Calculated properties

1. TlPt2S3 (P-3m1): HSE calculated bandgap energy 1.58 eV
2. K3Cd2In2As4 (I-4m2): r²SCAN crystallographic density D_x 4.52 g/cm3, energy above the convex hull of competing phases 82 meV/atom, E_coh 2.36 eV/atom, DOS at E_F 0.20 per eV per atom
3. rhenium trioxide (P6322): r²SCAN average volume per atom 11.3 Å³ per atom [experimental value: ReO3 (Pm-3m): volume = 13.02 Å³/atom (diffraction)]
4. V (Im-3m): GGA-PBEsol a-axis length 2.959 Å, crystallographic density D_x 6.528 g/cm3, average nearest-neighbor distance ⟨d_NN⟩ 2.563 Å, minimum distance from V to its nearest neighbors 2.563 Å, longest V–neighbour distance in the first coordination sphere 2.563 Å [experimental value: a = 3.03 Å (bcc), density = 6.11 g/cm³ (bcc, 292 K)]
5. Pd2ZrAl (R-3m), NM calculation: r²SCAN crystallographic density D_x 8.12 g/cm3, E_coh 5.20 eV/atom, DOS at E_F 0.496 per eV per atom
6. RbNa5 (P-3m1): DFT-LDA mean density of states in a window of roughly ±0.4 eV centred on E_F 0.543 states/eV per atom
7. Zr2CP (P-3m1): GGA-PBEsol lowest zone-center optical phonon frequency (negative if imaginary) 175.7 cm⁻¹, e-ph resistivity at 300 K (I ∥ ab) 83.86 micro-ohm cm, ρ_c (phonon-limited, 300 K) 94.31 micro-ohm cm, EPC constant λ 1.270, 300 K electron mean free path 2.128 nm
8. SiS2 (Pa-3), (001) surface, 5.7 Å film: revPBE (remark: doubtful: the cells may differ in a second way, such as a distortion that only some of them made, so their differences needn't come from the stated change) calculated bandgap energy 1.13 eV
9. hexagonal close-packed osmium: r2SCAN+rVV10 K_0 445 GPa [experimental value: bulk modulus = 405 GPa (300 K, resonant ultrasound spectroscopy and pulse-echo)]
10. rock-salt AgCl (Fm-3m), started as rocksalt: WC calculated bandgap energy 0.70 eV [experimental value: band gap = 3.0 eV]
11. SrAcCo2O6 (P4/mmm): r²SCAN crystallographic density D_x 7.63 g/cm3, energy above the convex hull of competing phases 34 meV/atom, E_coh 5.43 eV/atom, DOS at E_F 0.31 per eV per atom
12. W3P (I-4): r²SCAN average volume per atom 14.6 Å³ per atom
13. BaZr(AsO4)2 (C2/m), gap: G0W0: the Bethe-Salpeter equation (on r2SCAN's bands, from G0W0's gap) calculated first bright exciton energy (based on the G0W0 gap) 6.04 eV
14. Zn2(NH2)Br3 (Pc): r2SCAN+rVV10 magnetic moment per atom 0.00 μ_B/atom
15. OV (q = 0) in 3C-SiC with one back Ge and strain components (+2%, +2%, 0%): VASP (PBE, k-mesh) ZPL energy 0.8822 eV, HR parameter S 0.972, projection of the Stark dipole onto the z axis -1.23 D
16. YMgRh4 (P63mc): GGA-PBEsol crystallographic density D_x 8.86 g/cm3, DOS at E_F 0.55 per eV per atom
17. CsTaWO6 (Ima2): r²SCAN crystallographic density D_x 7.00 g/cm3, energy above the convex hull of competing phases -42 meV/atom, E_coh 6.47 eV/atom
18. BaTaS3 (P63/mmc): r²SCAN crystallographic density D_x 5.82 g/cm3, E_coh 5.53 eV/atom, DOS at E_F 0.23 per eV per atom [experimental value: density = 5.8 g/cm³ (hexagonal, BaVS3 type)]
19. (Li, O) pair in the GaN host: VASP (PBE+U) level position in the gap, E_t − E_VBM 0.8984 eV, energy of the luminescence band 1.83 eV, radiative capture coefficient C_n 0.190 10⁻¹³ cm³/s
20. Ni3HgSnS2 (R-3m): r²SCAN average volume per atom 16.2 Å³ per atom
21. LiBiCl2Br2 (Cmmm), atomically thin sheet, 3 ML: MACE-MPA-0+D3(BJ) (machine-learned potential) energy of cleavage 0.21 J m-2
22. rock-salt SrTe (Fm-3m): r²SCAN crystallographic density D_x 4.74 g/cm3, E_coh 4.07 eV/atom [experimental value: density = 4.83 g/cm³ (rock-salt), cohesive energy = 660 kJ/mol (heats of formation)]
23. perovskite yttrium scandate: HSE calculated minimum direct energy gap 6.33 eV
24. Ga4As3P (P-43m): GGA-PBEsol calculated Vickers hardness (empirical relation) 6.876 GPa, polycrystalline longitudinal sound velocity 5.150 km s⁻¹, polycrystalline shear wave velocity 3.004 km s⁻¹, θ_D from elastic constants 354.1 K